Q: What does r2SCAN+SOC give for Mo4CuAl3 (P3m1)?
A: The volume is 15.1 Å³ per atom.

Task: estimate the r2SCAN+rVV10 result for CsPmGeBr6 (P312).
Answer: volume 40.1 Å³ per atom

Q: What does DFT-LDA give for Ti10PbSi (C2/m)?
A: The volume is 16.1 Å³ per atom.

Q: What does r2SCAN meta-GGA give for Y2Hg2In (P4/mbm) (biaxial ε_∥ = -3%, (100) plane)?
A: The volume is 24.8 Å³ per atom.

Task: estimate the DFT (PBEsol) result for ZrMoGa3 (C2).
Answer: volume 16.0 Å³ per atom

Experiment gives unstrained SiC (P3m1) a volume of 10.34 Å³/atom (diffraction).
Task: estimate the DFT (PBEsol) result for 21R-carborundum (uniaxially strained by -3% along [1-100]).
Answer: volume 10.1 Å³ per atom

Q: What does r2SCAN meta-GGA give for Ti16Fe15Sb (Fm-3m)?
A: The volume is 14.0 Å³ per atom.

Task: estimate the r2SCAN+rVV10 result for K2Y2Se3 (R-3m).
Answer: volume 31.7 Å³ per atom